How well do first-principles methods describe α-WB (I41/amd)?

Entropy at 300 K
- calculated, PET-OMAD-S (machine-learned potential): 43.08 J/(K mol WB)
- calculated, PBEsol: 41.26 J/(K mol WB)
- lab: 33.1 J/(mol K) (standard entropy, tetragonal, 298 K)

Debye temperature
- calculated, PET-OMat-S (machine-learned potential): 507.3 K
- calculated, PET-OMAD-S (machine-learned potential): 515.1 K
- calculated, HSE06: 583 K
- calculated, PBEsol: 564.8 K
- calculated, r2SCAN: 570 K
- lab: 391 K (calorimetric, low-temperature specific heat)

Volume
- calculated, rVV10: 10.63 Å³/atom
- calculated, PBE: 10.48 Å³/atom
- calculated, r2SCAN: 10.34 Å³/atom
- calculated, PBE0: 10.27 Å³/atom
- calculated, HSE06: 10.27 Å³/atom
- calculated, B3LYP: 10.56 Å³/atom
- calculated, r2SCAN+rVV10: 10.29 Å³/atom
- calculated, MS2: 10.23 Å³/atom
- calculated, BEEF-vdW: 10.49 Å³/atom
- calculated, LDA: 10.08 Å³/atom
- calculated, optB88-vdW: 10.52 Å³/atom
- calculated, PBEsol: 10.28 Å³/atom
- calculated, AM05: 10.2 Å³/atom
- calculated, PET-MAD-S 1.6 (machine-learned potential): 10.35 Å³/atom
- lab: 10.27 Å³/atom (diffraction)

Density
- calculated, PBEsol: 15.76 g/cm³
- calculated, revTPSS: 15.78 g/cm³
- calculated, LDA: 16.03 g/cm³
- calculated, r2SCAN: 15.63 g/cm³
- calculated, PBE: 15.42 g/cm³
- lab: 15.3 g/cm³ (α, MoB type)

Cohesive energy
- calculated, PBE: 7.69 eV/atom
- calculated, r2SCAN: 7.46 eV/atom
- calculated, r2SCAN+rVV10: 7.74 eV/atom
- lab: 7.73 eV per atom (tetragonal, atomization energy from thermochemical data at 298 K)

Lattice constant a
- calculated, B3LYP: 3.148 Å
- calculated, LDA: 3.101 Å
- calculated, SCAN: 3.115 Å
- calculated, vdW-DF-cx: 3.129 Å
- calculated, PBE: 3.143 Å
- calculated, BEEF-vdW: 3.144 Å
- calculated, r2SCAN+D4: 3.122 Å
- calculated, PBEsol: 3.12 Å
- calculated, r2SCAN: 3.132 Å
- calculated, PBE0: 3.122 Å
- calculated, HSE06: 3.121 Å
- calculated, LAK: 3.151 Å
- calculated, revTPSS: 3.119 Å
- calculated, r2SCAN+rVV10: 3.124 Å
- lab: 3.116 Å